DFT (r2SCAN) predicts that post-perovskite magnesium metagermanate (+0.5% biaxial strain in the (100) plane) has an a-axis lattice constant of 2.806 Å, a cell length b of 9.388 Å, a unit-cell edge length c of 6.965 Å, a mass density of 5.245 g/cm3, an average nearest-neighbor distance of 1.933 Å and a shortest bond length from O to its first coordination sphere of 1.908 Å. When unstrained MgGeO3 (ilmenite, R-3) is measured, the density is 4.97 g/cm³. B3LYP predicts that phenacite-type zinc orthogermanate has an a-axis lattice constant of 14.407 Å and a unit-cell edge length c of 9.629 Å. Experimentally, it has a = 14.27, c = 9.581 Å (diffraction). r2SCAN+D3(BJ) gives niobium(IV) sulfide (NbS2) [R-3m] (at 1 GPa) an a-axis lattice constant of 3.357 Å, a unit-cell edge length c of 17.84 Å, a mass density of 4.493 g/cm3, an average nearest-neighbor distance of 2.468 Å, a shortest bond length from S to its first coordination sphere of 2.468 Å and a maximum distance from S to its first-shell neighbors of 2.468 Å. In experiments on NbS2 (phase not stated) at ambient pressure, the density is 4.4 g/cm³. DFT (r2SCAN) gives CoGa2 [P4/mmm] an a-axis lattice constant of 4.084 Å, a unit-cell edge length c of 2.627 Å, a mass density of 7.518 g/cm3 and an average nearest-neighbor distance of 2.428 Å.